First-principles data

At the the study of doping limits (r2SCAN+rVV10, against HSE06's band edges) level, CuHg2GaSe4 (I-42m, No. 121) shows an n-type dopability limit below the conduction-band minimum (CBM) of -0.26 eV and a p-type pinning energy relative to the VBM of 0.20 eV.

According to r2SCAN meta-GGA, Fe18C5 (P312) has a ΔHf of 0.16 eV per atom.

At the r2SCAN meta-GGA level, AgHg2AlS4 (I-42m, No. 121) (remark: signs depend on the cell's orientation) shows a second-harmonic generation coefficient d14 of -38.3 pm/V.

According to r2SCAN meta-GGA, HfMoAl6 (P4/mmm, No. 123) has a reflectance dip wavelength of 560 nm and a reflectance at the local minimum of the reflection spectrum of 48 %.

At the r2SCAN+rVV10 with HSE06 band edges level, the fcc Al(100)/monoclinic MgMoO4(110) contact (remark: this method failed a lab check: a barrier's change between two metals on one substrate) shows a Schottky barrier Φn of 0.489 eV and a Schottky barrier Φp of 4.63 eV.

Experiment gives CO2 (Pa-3) at ambient pressure a Poisson's ratio of 0.26 (80 K). At the DFT-LDA level, carbon dioxide (CO2) (P4_2/mnm, No. 136) (at 4 GPa) shows a stiffness matrix element C33 of 56.60 GPa, a stiffness matrix element C44 of 23.54 GPa and a Hill-averaged Poisson ratio of 0.338.

At the r2SCAN meta-GGA level, Ti5Ga2As2 (Cmce, No. 64) shows a Ti-3d N(EF) per eV per Ti atom of 0.97, a Ga-4s N(EF) per eV per Ga atom of 0.008, a Ga-4p N(EF) per eV per Ga atom of 0.10, an As-4s N(EF) per eV per As atom of 0.006 and an As-4p N(EF) per eV per As atom of 0.074.

At the r2SCAN meta-GGA level, LaTiPd6 (P4/mmm, No. 123) shows a number of 4d electrons per palladium atom in filled states of 9.3 and a Pd 4d-band center vs. EF (occupied states) of -3.08 eV.

At the r2SCAN+rVV10 level, a (001)-oriented surface of vanadium monotelluride (VTe) (P4/nmm, No. 129) shows a γ_surf of 0.18 J m⁻².

At the r2SCAN meta-GGA level, a (01-18)-oriented surface of Zr4CN3 (R-3m, No. 166) (slab: large) shows a *CO adsorption energy ΔE from r2SCAN of -1.07 eV.

According to r2SCAN+U shifted to the HSE06 gap, CrVO3 (P1) has a refractive index at 589 nm nearly normal to the ac plane of 2.41, a refractive index n at 15° from [100] (λ = 589 nm) of 2.48 and a refractive index (589 nm, 15° from c) of 2.49.

According to r2SCAN meta-GGA, MgHgSe2 (P2_1/m, No. 11) has a wavenumber of the lowest-lying optical phonon at the Brillouin zone centre (negative if imaginary) of 18.46 cm^-1, a lattice thermal conductivity (κxx + κyy + κzz)/3 at 300 K of 1.560 W/m·K and an average lattice thermal conductivity of the isotopically pure crystal at 300 K of 1.571 W/m·K.